r2SCAN+rVV10 gives Fr₅PaSe₅ (space group C2/m, monoclinic) an E above hull of 26 meV atom⁻¹, a density ρ of 6.30 g/cm3 and a heat of formation with spin-orbit effects included of -1.396 eV per atom. HSE06 gives a pair made of substitutional C on the B site and substitutional O on the N site in c-BN a (+1/+2) charge transition level above the VBM of 1.85 eV, a (+1/+2) charge transition level below the CBM of 3.94 eV, a (0/+1) charge transition level above the VBM of 4.15 eV, a (0/+1) charge transition level below the CBM of 1.64 eV, a (-1/0) charge transition level above the VBM of 5.65 eV and a (-1/0) charge transition level below the CBM of 0.14 eV. r2SCAN gives a native O interstitial in O₆₆.₆₇Te₃₃.₃₃ glass (average over sites) (remark: the same calculation in HSE06 failed its lab check; a learned potential made the glass) a (0/+1) charge transition level above the VBM of 0.21 eV, a (-1/0) charge transition level above the VBM of 1.56 eV, a (-2/-1) charge transition level above the VBM of 0.62 eV and a (-2/0) charge transition level above the VBM of 1.09 eV. r2SCAN predicts that YIrCuGe₂ (space group I-4m2, tetragonal) has a main component V_zz of the EFG tensor at Y of -1.94 ×10²¹ V/m², an Y-site field-gradient asymmetry parameter of 0.00, a main component V_zz of the EFG tensor at Cu of 3.13 ×10²¹ V/m², a Cu-site field-gradient asymmetry parameter of 0.00, an unsigned quadrupole coupling constant (QCC) of Cu of 16.7 MHz and a maximum copper nuclear quadrupole resonance (NQR) frequency of 8.33 MHz. r2SCAN gives RbKZnH₄ (space group Cmcm, orthorhombic) a per-atom electron population of the occupied Rb(4p) states of 6.0, an occupied Rb 4p band center relative to the valence band maximum of -10.24 eV, a per-atom electron population of the occupied K(3p) states of 6.0, an occupied K 3p band center relative to the valence band maximum of -13.15 eV, a per-atom electron population of the occupied Zn(3d) states of 10 and an occupied Zn 3d band center relative to the valence band maximum of -5.12 eV. r2SCAN gives K2NiF4-type Rb2MgF4 (space group I4/mmm) a lowest Γ-point phonon frequency excluding acoustic modes (imaginary reported as negative) of 84.68 cm^-1, a mean phonon thermal conductivity κ_ph at a temperature of 300 K of 3.474 W m⁻¹ K⁻¹, a κ_ph(300 K) perpendicular to the c axis of 4.107 W m⁻¹ K⁻¹, a c-axis phonon thermal conductivity κ_ph at T = 300 K of 2.208 W m⁻¹ K⁻¹ and a κ_l,avg (300 K, no isotope scattering) of 3.494 W m⁻¹ K⁻¹. r2SCAN+DMFT at 600 K with a fixed double counting gives Ti₄Mn₄H (space group I4/mmm, tetragonal) (double counting: fixed, bands: r2scan, kelvin: 600) a minimum of the magnetic-ion character at the VBM and at the CBM (DMFT, 0 if gapless or if the gap is set by a wide band) of 0.00 %. PET-OMat-S+D3(BJ) (machine-learned potential) predicts that TiSeHI (space group R3m) has a lowest Γ-point phonon frequency excluding acoustic modes (imaginary reported as negative) of 111.6 cm^-1. PET-OMAD-S (machine-learned potential) predicts that YIr₂Zn₃ (space group P6/mmm, hexagonal) has a mean atomic volume of 16.3 Å3/atom. r2SCAN predicts that the TiN/ZnS(001) interface has an interfacial energy γ of 1.26 J m⁻². Experimentally, LiCuO (I4/mmm) has a formation enthalpy of -391.9 kJ/mol (powder, 298 K, oxide melt drop solution calorimetry). r2SCAN+U predicts that LiCuO (space group I4/mmm, tetragonal) has an enthalpy of formation of -1.37 eV per atom. r2SCAN+rVV10 gives the cubic MgPd(111)/hexagonal WSe₂(0001) interface a smallest cross-interface atomic separation of 2.44 Å and an interfacial dipole energy of 0.18 eV. HSE06 predicts that the (10-10) surface of kotulskite (PdTe) (space group P63/mmc) (10.8 Å film) has an electron work function of 4.93 eV. As measured, Y3CuSnS7 (P63) has a = 9.677 Å (hexagonal) and a density of 4.468 g/cm³ (hexagonal, calculated from X-ray cell). HSE06 predicts that Y₃CuSnS₇ (space group P6₃, hexagonal) has a cell parameter a of 9.723 Å, a cell parameter along the c axis of 6.232 Å, a density ρ of 4.383 g/cm3 and an avg. NN distance r_NN of 2.418 Å. r2SCAN predicts that Mg₂ZnSe₂S (space group Cmc2₁, orthorhombic) has a net spin moment of 0.00 μB/atom. r2SCAN+U predicts that CeCoO₃ (space group Cmcm, orthorhombic) has a net spin moment of 0.00 μB/atom. LDA gives Pd₅Cu (space group Cmmm, orthorhombic) ((001)-plane biaxial strain: -0.75%) a calculated band gap E_g of 0.00 eV. r2SCAN gives Ca₂La₄In₂SO (space group I4/mmm, tetragonal) (remark: doubtful) a highest zone-center phonon frequency of the computed cell of 351.8 cm^-1. r2SCAN+rVV10 gives the δ-Ni₂Si(001)/hexagonal NiSb(10-11) interface a work of separation (WoS) of 2.86 J m⁻², a smallest cross-interface atomic separation of 2.15 Å and a work function difference (Ni₂Si minus NiSb) of 0.0816 eV. r2SCAN+rVV10 with HSE06 band edges predicts that the orthorhombic AlGaN₂(100) [wurtzite (11-20)]/cubic ZrO₂(110) interface has a VBM of AlGaN₂ relative to ZrO₂ of 1.74 eV and a CBM of AlGaN₂ relative to ZrO₂ of 1.13 eV. r2SCAN gives CaMgNiH₄ (space group P2₁3, cubic) an average Ca vibrational frequency ω_av of 149 cm^-1, an average Mg vibrational frequency ω_av of 253 cm^-1, an average Ni vibrational frequency ω_av of 192 cm^-1 and an average H vibrational frequency ω_av of 989 cm^-1. r2SCAN predicts that La₃Pd₂CuIn₃ (space group P-62m, hexagonal) has a real relative permittivity (n² − k²) at 633 nm of -2.0 and an imaginary part of the dielectric function at 633 nm of 20. SevenNet-l3i5 (machine-learned potential) gives AuGaSe₂ (space group P-4m2, tetragonal) a lowest Γ-point phonon frequency excluding acoustic modes (imaginary reported as negative) of -35.44 cm^-1. PBEsol gives Ni₅Ge (space group Cmme, orthorhombic) a v_L (polycrystal) of 5.878 km/s, a transverse wave speed c_T in a polycrystalline solid of 2.868 km/s and a Debye characteristic temperature from elastic data of 434.7 K.